Computed values

CoF₆Pt in R3̄ by r2SCAN+U => atomic volume 12.3 Å3/atom; vs observed: volume = 12.46 Å³/atom (diffraction)
Mg₆SeTe₅ in R3 by PBE0 => calculated smallest direct gap 3.830 eV
Br₆HgLaRb in P312, at p = 1 GPa by DFT-HSE06 => calculated bandgap energy 3.30 eV
Ca4HgCl8 in C2/m by r2SCAN+rVV10 => Ca–Cl nearest-neighbor distance 2.71 Å, Hg–Cl nearest-neighbor distance 3.73 Å
RbAg2AsCl8 in P-1 by r2SCAN+rVV10 => ΔH_f -0.92 eV per atom
CaMgS₃Sr in C2/c by PET-OMat-S (machine-learned potential) => lowest q = 0 optical phonon frequency ν_opt (minus sign if imaginary) -81.95 cm-1
orthorhombic GeS (001) covered by cubic SrO (100) by r2SCAN+rVV10 => ideal work of separation (W_sep) 0.272 J/m^2, minimum interfacial distance 2.93 Å, interfacial dipole energy -0.798 eV
KNbO₃ in Amm2, (010) in-plane biaxial strain of -1.6% by r2SCAN+D3(BJ)-ATM => atomic volume 12.6 Å3/atom; vs observed: unstrained KNbO3 (Amm2): volume = 12.94 Å³/atom (diffraction)
CuFr₂O₂ in I4/mmm by r2SCAN+rVV10 => V_zz at the Fr nucleus 15.9 ×10²¹ V/m², η_Q(Fr) 0.00, V_zz at the Cu nucleus -10.8 ×10²¹ V/m², η_Q(Cu) 0.00, absolute value of the nuclear quadrupole coupling constant of copper 57.3 MHz, highest Cu NQR frequency 28.7 MHz
MgAs2Te4 in R-3m, carriers: holes, per-atom: 0.05 by DFT-r2SCAN => r2SCAN superconducting transition temperature at a doping of 0.05 holes per atom 0.0 K, r2SCAN-based critical temperature for superconductivity in anisotropic theory under p-type doping of 0.05 holes per atom 0.0 K, r2SCAN electron-phonon coupling constant λ at a doping of 0.05 holes per atom 0.28, logarithmic average phonon frequency ω_log at 0.05 holes per atom in r2SCAN 8.7 meV
Ag₄Co in Ibam, uniaxially strained by +1.5% along [100], zero transverse strain by DFT-PBEsol => average DOS within approximately ±0.2 eV of the Fermi level 0.725 states/eV per atom, near-E_F spin polarization -59.56 %, maximum local spin moment 1.669 μB, ΔE vs. the undeformed cell 1.473 meV/atom, stress along the uniaxial loading direction (positive for tension) 1.883 GPa
Ag2In2Te3S in C2, (001) surface, ending in Ag over Te, from the bulk band edges by r2SCAN+rVV10 => surface electron affinity 4.61 eV
zinc-blende CdS by DFT-HSE06 => calculated smallest direct gap 2.127 eV; vs observed: band gap = 2.4 eV (sphalerite)
HfNiSi in R3̄m by DFT-HSE06 => calculated largest gap near E_F 0.362 eV, calculated ε(lowest unoccupied) − ε(highest occupied) 0.362 eV
Al₂AsGa₂N₂P in Amm2, 1:1 superlattice by DFT-r2SCAN => average DOS within approximately ±0.4 eV of the Fermi level 0.069 states/eV per atom
Ag₂CuPt₅ in I4/mmm by DFT-r2SCAN => Pt-5d N(E_F) per eV per Pt atom 1.01, Cu-3d N(E_F) per eV per Cu atom 0.22, Ag-4d N(E_F) per eV per Ag atom 0.10